DFT results

| Crystal | Space group | Method | Remark | Result | lab value |
|---|---|---|---|---|---|
| WOSCl6 | No. 5 | HSE06 hybrid DFT | - | calculated minimum direct band gap 1.36 eV | - |
| Rb2SiF6 (rubidium hexafluorosilicate) | No. 186 | HSE06 hybrid DFT | - | calculated minimum direct band gap 9.64 eV | - |
| FeGe2I6 | No. 12 | HSE06 hybrid DFT | - | calculated minimum direct band gap 1.83 eV | - |
| Cd2GeS4 | No. 82 | HSEsol | - | calculated minimum direct band gap 2.78 eV; density 4.36 g/cc; formation energy ΔEcp relative to the most competing phases 13 meV atom⁻¹ | - |
| Sr2HgF6 | No. 189 | HSE06 hybrid DFT | - | calculated minimum direct band gap 5.48 eV | - |
| LiNdTi2O6 | No. 146 | HSE06 hybrid DFT | 4f levels left out | calculated minimum direct band gap 4.48 eV | - |
| Zr2IBr3 | No. 6 | HSE06 hybrid DFT | - | calculated minimum direct band gap 0.84 eV | - |
| B8 beryllium selenide | - | HSE06 hybrid DFT | - | calculated minimum direct band gap 3.27 eV | BeSe (zincblende, F-43m): smallest direct gap = 5.5 eV (direct gap at zone centre) |
| double perovskite Sr2ZnTeO6 | No. 87 | HSE06 hybrid DFT | - | calculated minimum direct band gap 3.51 eV | Sr2ZnTeO6 (C2/m): band gap = 4.14 eV (powder, 298 K, diffuse reflectance) |
| CsPb2BiF8 | No. 164 | HSE06 hybrid DFT | - | calculated minimum direct band gap 5.37 eV; density 6.44 g/cc; formation energy ΔEcp relative to the most competing phases 56 meV atom⁻¹ | - |
| CsLiPt | No. 194 | HSE06 hybrid DFT | - | calculated minimum direct band gap 1.18 eV | - |
| In(NO2)Cl2 | No. 63 | HSE06 hybrid DFT | - | calculated minimum direct band gap 4.55 eV | - |